DFT results

formula  symmetry  method  result  measured
Mn2CoSb  Imm2  r²SCAN  upper limit of the phonon spectrum 258 1/cm; phonon band center 147 1/cm; Debye temp. (from avg. phonon frequency) 283 K; largest phonon band gap 0 1/cm; vibrational energy at 0 K 27.4 meV atom⁻¹; specific heat capacity at constant volume c_V (T = 298 K) 0.328 J/(g K)  -
MnSnGeO6  P42nm  r2SCAN+U  upper limit of the phonon spectrum 812 1/cm; phonon band center 421 1/cm; Debye temp. (from avg. phonon frequency) 808 K; largest phonon band gap 51 1/cm; vibrational energy at 0 K 78.3 meV atom⁻¹; specific heat capacity at constant volume c_V (T = 298 K) 0.463 J/(g K)  -
CaMn2PN  Cmcm  r²SCAN  upper limit of the phonon spectrum 796 1/cm; highest LO phonon frequency at Γ 796 1/cm; phonon band center 272 1/cm; Debye temp. (from avg. phonon frequency) 522 K; largest phonon band gap 306 1/cm; vibrational energy at 0 K 50.6 meV atom⁻¹  -
Sc6Pd7Al16  Fm-3m  r²SCAN  upper limit of the phonon spectrum 378 1/cm; phonon band center 216 1/cm; Debye temp. (from avg. phonon frequency) 415 K; largest phonon band gap 16 1/cm; vibrational energy at 0 K 40.2 meV atom⁻¹; specific heat capacity at constant volume c_V (T = 298 K) 0.452 J/(g K)  -
Th2PON  P3m1  r²SCAN  upper limit of the phonon spectrum 601 1/cm; highest LO phonon frequency at Γ 600 1/cm; phonon band center 254 1/cm; Debye temp. (from avg. phonon frequency) 487 K; largest phonon band gap 31 1/cm; vibrational energy at 0 K 47.2 meV atom⁻¹  -
Na2Sb4O7  C2/c  r²SCAN  upper limit of the phonon spectrum 728 1/cm; highest LO phonon frequency at Γ 728 1/cm; phonon band center 299 1/cm; Debye temp. (from avg. phonon frequency) 573 K; largest phonon band gap 26 1/cm; vibrational energy at 0 K 55.5 meV atom⁻¹  -
K2UCl6  P-1  r2SCAN+U  upper limit of the phonon spectrum 299 1/cm; highest LO phonon frequency at Γ 299 1/cm; phonon band center 127 1/cm; Debye temp. (from avg. phonon frequency) 244 K; largest phonon band gap 45 1/cm; vibrational energy at 0 K 23.6 meV atom⁻¹  -
TaW3  Immm  r²SCAN  upper limit of the phonon spectrum 219 1/cm; phonon band center 163 1/cm; Debye temp. (from avg. phonon frequency) 312 K; largest phonon band gap 0 1/cm; vibrational energy at 0 K 30.2 meV atom⁻¹; specific heat capacity at constant volume c_V (T = 298 K) 0.129 J/(g K)  -
V3CP  Cmcm  r²SCAN  upper limit of the phonon spectrum 752 1/cm; phonon band center 341 1/cm; Debye temp. (from avg. phonon frequency) 655 K; largest phonon band gap 109 1/cm; vibrational energy at 0 K 63.5 meV atom⁻¹; specific heat capacity at constant volume c_V (T = 298 K) 0.501 J/(g K)  -
La3TiSb5  P63/mcm  r2SCAN+rVV10  upper limit of the phonon spectrum 224 1/cm; phonon band center 116 1/cm; Debye temp. (from avg. phonon frequency) 222 K; largest phonon band gap 0 1/cm; vibrational energy at 0 K 21.5 meV atom⁻¹; specific heat capacity at constant volume c_V (T = 298 K) 0.203 J/(g K)  Debye temperature 223 K (calorimetric, relaxation calorimetry)
AuPO4  C2/c  r²SCAN  upper limit of the phonon spectrum 1122 1/cm; highest LO phonon frequency at Γ 1115 1/cm; phonon band center 484 1/cm; Debye temp. (from avg. phonon frequency) 929 K; largest phonon band gap 251 1/cm; vibrational energy at 0 K 90.0 meV atom⁻¹  -
DyNbO4  I41/a  r²SCAN  upper limit of the phonon spectrum 831 1/cm; highest LO phonon frequency at Γ 830 1/cm  -